Simulation summary

Measurements on Tb2Ge2O7 (P41212) find a volume of 13.32 Å³/atom (diffraction). DFT (r2SCAN) predicts that Tb₂Ge₂O₇ (terbium digermanate) [C2/m] has an atomic volume of 14.2 A^3/atom.
DFT (r2SCAN) gives Ca5Sn3 [I4/mcm] (remark: metallic, and in good metals electrons carry most of the heat) a B/G ratio of 1.38, a longitudinal sound velocity vL of 4.35 km/s, a transverse sound velocity of 2.64 km/s, an average sound velocity of 2.92 km/s, a characteristic Debye temperature Θ of 274 K and an amorphous limit of the lattice thermal conductivity of 0.53 W/m-K.
hybrid DFT (HSE06) gives Cr₂BiTe₆ [P3̄1m] (spins alternating (11-20) planes) a largest atomic spin magnetic moment of 3.226 Bohr magnetons.
vdW-DF3-opt2 predicts that Sc₄Au₃Tl [R3̄m] (at 3 GPa) has a density of electronic states g(E) within roughly 0.2 eV on either side of the Fermi level of 0.887 states/eV per atom.
HSE06+SOC predicts that CB electrons in NbCl₄ (niobium(IV) chloride) [C2/m] has a Seebeck coefficient (1e+18 cm⁻³ doping, 600 K) of -712 μV K⁻¹, a Seebeck coefficient (1e+19 cm⁻³ doping, 600 K) of -514 μV K⁻¹, a Seebeck coefficient (1e+20 cm⁻³ doping, 600 K) of -317 μV K⁻¹ and a Seebeck coefficient (1e+21 cm⁻³ doping, 600 K) of -128 μV K⁻¹.
DFT (r2SCAN) predicts that Y₃ZrS₆ [R3̄] has a d ln μ/d ln V of the magnetic moment μ of 0.28 and a hydrostatic bulk modulus of 70.7 GPa.
hybrid DFT (HSE06) gives Ta₄Au [I4/m] a density of electronic states g(E) within roughly 0.2 eV on either side of the Fermi level of 0.684 states/eV per atom.
r²SCAN+rVV10 shifted to the HSE06 gap gives YAsSe₄ [P1̄] a calculated absorption onset relative to the band gap of 0.37 eV, a direct absorption edge (α = 10 μm⁻¹) of 2.37 eV, an α at 589 nm (direct transitions only) of 5.6 per μm and an ideal PCE at 0.5 μm absorber thickness (direct transitions only) of 24.2 %.
DFT (r2SCAN) gives Sc₂Pd₃In₅ [Cmc2₁] a Drude plasma energy ħΩ_p of 3.32 eV, an rms Fermi velocity ⟨v_F²⟩^(1/2) of 4.20 ×10⁵ m/s, a ρ0λ product of 20.2 ×10⁻¹⁶ Ω m², a lowest plasma frequency ωp of 2.20 eV, an ωp,max of 4.45 eV and a resistivity scaling figure of merit ρλ for the best axis of 11.9 ×10⁻¹⁶ Ω m².
HSE06+SOC gives hole carriers in L12 TiPt₃ [Pm3̄m] a Seebeck coefficient (1e+18 cm⁻³ doping, 900 K) of -32 μV K⁻¹, a Seebeck coefficient (1e+19 cm⁻³ doping, 900 K) of -32 μV K⁻¹, a Seebeck coefficient (1e+20 cm⁻³ doping, 900 K) of -30 μV K⁻¹ and a Seebeck coefficient (1e+21 cm⁻³ doping, 900 K) of 3 μV K⁻¹.
the Boltzmann equation for a metal (on r²SCAN's electron-phonon coupling, with PBEsol's spin-orbit correction) predicts that CuGa₂Te₄ [I4̄2m] has a conduction-electron mean free path at room temperature calculated with r2SCAN plus any correction for spin-orbit interaction of 5.8 nm, a phonon-limited electrical resistivity at room temperature (r2SCAN, including any spin-orbit correction) of 53.13 μΩ-cm, a r2SCAN resistivity of a square wire of width 8 nm at room temperature, including any spin-orbit correction of 72.8 μΩ-cm, a r2SCAN Drude scattering time τ of electrons at room temperature, including any SOC correction of 13.1 fs, a maximum-to-minimum directional resistivity ratio of 1.91 and a phonon contribution to the resistivity at room temperature along the best-conducting axis of 44.69 μΩ-cm.
r²SCAN with HSE06 band edges gives an oxygen interstitial in LiNbO3-type zinc metatitanate [R3c] a number of unpaired electrons (q = +2) of 0.00, a number of unpaired electrons (q = +1) of 1, a number of unpaired electrons (q = 0) of 0.00 and a number of unpaired electrons (q = -2) of 0.00.
hybrid DFT (HSE06) gives Co2HTeO6 [P1] a calculated Eg^dir of 3.97 eV and a calculated energy gap including spin-orbit interaction of 3.84 eV.
DFT (r2SCAN) predicts that Y₆Al₂Sn [Immm] has a total DOS at the Fermi energy calculated with SOC of 0.68 per eV per atom.
Experiment gives unstrained LiNbO2 (P63/mmc) a volume of 9.66 Å³/atom (diffraction). DFT (PBEsol) predicts that lithium niobite (LiNbO₂) (-2% biaxial strain in the (10-10) plane) has an atomic volume of 9.1 A^3/atom.
DFT (r2SCAN) predicts that CuAmOTe [P4/nmm] has an O 2p orbital occupancy per atom of 4.7, an EF-referenced center of mass of the occupied O 2p partial DOS of -4.25 eV, a Te 5s orbital occupancy per atom of 1.7, an EF-referenced center of mass of the occupied Te 5s partial DOS of -11.80 eV, a Te 5p orbital occupancy per atom of 4.6 and an EF-referenced center of mass of the occupied Te 5p partial DOS of -3.33 eV.